DFT results

CsN3·H2O (space group Pnma)
functional: r²SCAN
mass per unit volume: 2.57 g/cm³
formation energy ΔE_cp relative to the most competing phases: 144 meV atom⁻¹
E_coh per atom: 3.76 eV/atom

TiAl2Ru3 (space group P4/mmm)
functional: r²SCAN
mean density of states in a window of roughly ±0.2 eV centred on E_F: 0.624 states/eV per atom
Drude plasma energy ħω_p averaged over directions: 6.103 eV
ab-plane unscreened plasma frequency: 6.284 eV
intraband plasma frequency ω_p (E ∥ c): 5.723 eV
orientation-averaged ρλ product: 7.908 10⁻¹⁶ Ω m²
ρ_0λ within the basal plane: 7.661 10⁻¹⁶ Ω m²

zinc blende ZnS (space group F-43m), -1% biaxial strain in the (001) plane
functional: PET-OMAD-S (machine-learned potential)
atomic volume: 19.1 Å^3/atom
expt.: unstrained ZnS (F-43m): volume = 20.51 Å³/atom (diffraction)

Pb2PdCl6 (space group P21/c)
functional: HSE06+D3
theoretical smallest direct gap: 3.10 eV
mass per unit volume: 5.43 g/cm³
formation energy ΔE_cp relative to the most competing phases: 2 meV atom⁻¹

NaSnSi (space group P4/nmm)
functional: GGA-PBEsol
mass per unit volume: 3.598 g/cm³
mean nearest-neighbor separation: 2.850 Å
cell parameter a: 4.774 Å
unit cell dimension c: 6.875 Å
Sn-site bond length averaged over the 4 nearest neighbours: 2.783 Å

NaLa3CdO6 (space group R-3c)
functional: r2SCANh
theoretical band gap: 4.79 eV

TaNbC2 (space group P4/mmm)
functional: r²SCAN
atomic volume: 11.2 Å^3/atom

AlB2-type ScB2 (space group P6/mmm), +1.6% biaxial strain in the (10-10) plane, other dimensions held
functional: optB88-vdW
mean density of states in a window of roughly ±0.2 eV centred on E_F: 0.313 states/eV per atom
average Fermi velocity: 5.766 10⁵ m/s